First-principles data

According to DFT-r2SCAN, VNi4Pd2 [P1] has an energy above the hull (EAH) of 83 meV/atom, a cohesive energy of the solid of 4.57 eV per atom, a density of states at the Fermi level of 1.01 per eV per atom, a Sommerfeld constant without mass enhancement of 16.66 mJ/(mol K²) and a crystal density of 9.77 g/cm3. According to r²SCAN+rVV10, amorphous Ge29Te7S64 (at.%) (remark: a learned potential made the glass) has a phonon entropy at 300 K of 3.84 k_B per atom and a zero-point energy of 41.2 meV/atom. According to DFT-r2SCAN, Ag2MgSnS4 [I-4] has a C_v(50 K) of 68.0 J/(mol K), a C_v(100 K) of 116.0 J/(mol K), a C_v(200 K) of 165.6 J/(mol K), a C_v(298 K) of 182.4 J/(mol K), a C_v(600 K) of 195.2 J/(mol K) and a C_v(1000 K) of 197.6 J/(mol K). According to DFT-r2SCAN, Pd3Pt3In2 [Pmmm] has an energy above the hull (EAH) of 11 meV/atom, a cohesive energy of the solid of 4.72 eV per atom, a density of states at the Fermi level of 0.81 per eV per atom, a Sommerfeld constant without mass enhancement of 15.20 mJ/(mol K²), a crystal density of 14.64 g/cm3 and a spin-orbit-corrected formation energy per atom of -0.442 eV per atom. According to DFT-r2SCAN, FeZr4S8 [C2/m] has an energy above the hull (EAH) of 27 meV/atom, a cohesive energy of the solid of 5.56 eV per atom, a density of states at the Fermi level of 0.34 per eV per atom, a Sommerfeld constant without mass enhancement of 10.5 mJ/(mol K²) and a crystal density of 4.17 g/cm3. According to DFT-r2SCAN, Ba3Pd3Zn2 [Cmcm] has an energy above the hull (EAH) of 34 meV/atom, a cohesive energy of the solid of 3.19 eV per atom, a density of states at the Fermi level of 0.42 per eV per atom, a Sommerfeld constant without mass enhancement of 7.84 mJ/(mol K²) and a crystal density of 6.76 g/cm3. According to DFT-r2SCAN, BaAg4 [Fmmm] has an energy above the hull (EAH) of 34 meV/atom, a cohesive energy of the solid of 2.86 eV per atom, a density of states at the Fermi level of 0.23 per eV per atom, a Sommerfeld constant without mass enhancement of 2.65 mJ/(mol K²) and a crystal density of 7.57 g/cm3. At the PBEsol+DMFT level, a (001) slab of HfNbSn [I4/mmm] (7.6-Å-thick slab) shows an electronic specific heat coefficient of 4.872 mJ/(mol K²). At the DFT-r2SCAN level, Ta5N6 [P63/mcm] shows a volume V at T = 300 K of 11.12 Å³ per atom, a density ρ at T = 300 K of 13.42 g/cm3, a static bulk modulus of 309 GPa, an inverse compressibility at 0 K of 303 GPa, an inverse compressibility at 300 K of 300 GPa and a heat capacity at constant pressure (T = 300 K) of 208 J/(mol K). Measurements on it find a volume of 10.92 Å³/atom (diffraction) and a bulk modulus of 287 GPa (powder, synchrotron XRD in a diamond anvil cell to 41 GPa). According to DFT-r2SCAN, Sr2Au3 [Immm] has an energy above the hull (EAH) of 35 meV/atom, a cohesive energy of the solid of 3.54 eV per atom, a density of states at the Fermi level of 0.41 per eV per atom, a Sommerfeld constant without mass enhancement of 4.80 mJ/(mol K²), a crystal density of 9.73 g/cm3 and a spin-orbit-corrected formation energy per atom of -0.764 eV per atom. According to DFT-r2SCAN, NpAu2Si2 [I4/mmm] has an energy above the hull (EAH) of 0.0 meV/atom, a cohesive energy of the solid of 4.63 eV per atom, a density of states at the Fermi level of 0.26 per eV per atom, a Sommerfeld constant without mass enhancement of 3.00 mJ/(mol K²), a crystal density of 12.13 g/cm3 and a spin-orbit-corrected formation energy per atom of -0.517 eV per atom. At the DFT-r2SCAN level, amorphous Ti64B30W6 (remark: a learned potential made the glass) shows a density of states at the Fermi level of 0.78 per eV per atom and a noninteracting Sommerfeld coefficient of 2.2 ×10⁻⁴ k_B/K per atom.